Simulation summary

Crystal, Symmetry, Case, experiment, Functional, Result
trirutile ZnSb2O6, -, -, density 6.64 g/cm³ (ordonezite), r²SCAN+rVV10, crystal density 6.65 g/cm³; energy relative to competing phases -124 meV/atom; crystal binding energy relative to isolated atoms 4.38 eV per atom
CsInBr2, P4/mmm, -, -, vdW-DF-cx, crystal density 4.98 g/cm³
half-Heusler LuPdBi, -, -, -, r²SCAN, crystal density 11.30 g/cm³; energy relative to competing phases -145 meV/atom; crystal binding energy relative to isolated atoms 4.53 eV per atom; DOS at EF 0.01 per eV per atom
Lu2Hf3O9, Cm, -, -, GGA-PBE, crystal density 9.81 g/cm³; energy relative to competing phases 45 meV/atom; crystal binding energy relative to isolated atoms 7.42 eV per atom
K2TiF6, P-3m1, -, density 3.012 g/cm³ (relative density), r²SCAN, crystal density 3.08 g/cm³; energy relative to competing phases -58 meV/atom; crystal binding energy relative to isolated atoms 4.83 eV per atom
hexagonal Ge2Sb2Te5, -, -, "density 6.441 g/cm³ (trigonal, X-ray density)", r²SCAN+D4, crystal density 6.31 g/cm³
TaNiPt2, Pmmn, -, -, r²SCAN+rVV10, crystal density 18.24 g/cm³; energy relative to competing phases -71 meV/atom; crystal binding energy relative to isolated atoms 7.08 eV per atom; DOS at EF 0.47 per eV per atom
B3 AlSb, -, +0.5% biaxial strain parallel to (001), "unstrained AlSb (cubic, F-43m): density 4.26 g/cm³ (298 K)", GGA-PBEsol, crystal density 4.215 g/cm³; average nearest-neighbor distance ⟨dNN⟩ 2.670 angstrom; minimum distance from Al to its nearest neighbors 2.670 angstrom; distance from Al to its farthest first-shell neighbor 2.670 angstrom; strain along the (001) plane normal -0.503 %
SrCa2N2, Pbcn, -, -, r²SCAN, crystal density 3.51 g/cm³; energy relative to competing phases 60 meV/atom; crystal binding energy relative to isolated atoms 3.91 eV per atom
SrZnGe, P6_3/mmc, -, -, r²SCAN, crystal density 5.11 g/cm³; energy relative to competing phases -97 meV/atom; crystal binding energy relative to isolated atoms 3.01 eV per atom; DOS at EF 0.14 per eV per atom
Ag2OsBr6, R-3, -, -, r²SCAN, crystal density 5.78 g/cm³; energy relative to competing phases -4 meV/atom; crystal binding energy relative to isolated atoms 2.77 eV per atom
Zr6RuAs2, P-62m, -, -, r²SCAN, crystal density 7.41 g/cm³; crystal binding energy relative to isolated atoms 5.95 eV per atom; DOS at EF 1.09 per eV per atom
β-ThAs2, -, -, -, r²SCAN, crystal density 8.73 g/cm³; energy relative to competing phases 15 meV/atom; crystal binding energy relative to isolated atoms 5.10 eV per atom; DOS at EF 0.298 per eV per atom
LuFe4Al8, I4/mmm, -, -, GGA-PBE, crystal density 5.44 g/cm³; energy relative to competing phases -35 meV/atom; crystal binding energy relative to isolated atoms 4.37 eV per atom; DOS at EF 0.47 per eV per atom
WNiB, Pnma, -, -, GGA-PBE, crystal density 13.45 g/cm³; energy relative to competing phases 20 meV/atom; crystal binding energy relative to isolated atoms 6.83 eV per atom; DOS at EF 0.59 per eV per atom
TiGeSb, P4/nmm, -, -, r²SCAN+rVV10, crystal density 7.20 g/cm³; energy relative to competing phases -23 meV/atom; crystal binding energy relative to isolated atoms 4.41 eV per atom; DOS at EF 0.40 per eV per atom
PmCuGe, P-6m2, -, -, r²SCAN, crystal density 7.57 g/cm³; energy relative to competing phases 36 meV/atom; DOS at EF 0.41 per eV per atom
La3Ga, Cmcm, -, -, r²SCAN, crystal density 6.03 g/cm³; crystal binding energy relative to isolated atoms 3.99 eV per atom; DOS at EF 1.15 per eV per atom
rock-salt BaTe, -, -, "density 5.13 g/cm³ (298 K), a = 6.99 Å (powder, X-ray diffraction)", GGA-PBEsol, "crystal density 5.239 g/cm³; average nearest-neighbor distance ⟨dNN⟩ 3.476 angstrom; lattice parameter a 6.951 angstrom; ⟨dNN⟩ (Ba site, 6-fold coordination) 3.476 angstrom"
Tl6PoO12, R-3, -, -, r²SCAN, crystal density 10.16 g/cm³; crystal binding energy relative to isolated atoms 3.34 eV per atom
GdPd4Tl3, Im-3m, -, -, GGA-PBE, crystal density 12.26 g/cm³; energy relative to competing phases 145 meV/atom; crystal binding energy relative to isolated atoms 3.39 eV per atom; DOS at EF 0.52 per eV per atom
U3Zr2Ir15, P4/mmm, -, -, r²SCAN, crystal density 19.67 g/cm³; crystal binding energy relative to isolated atoms 7.48 eV per atom; DOS at EF 0.50 per eV per atom
Cr2NbWO8, Cm, -, -, r²SCAN, crystal density 5.70 g/cm³; crystal binding energy relative to isolated atoms 6.14 eV per atom
wurtzite CdO, P63mc, -, "CdO (cubic, Fm-3m): density 8150 kg/m³ (298 K)", GGA-PBEsol, "crystal density 6.543 g/cm³; average nearest-neighbor distance ⟨dNN⟩ 2.192 angstrom; lattice parameter a 3.638 angstrom; lattice parameter c 5.687 angstrom; ⟨dNN⟩ (Cd site, 4-fold coordination) 2.198 angstrom"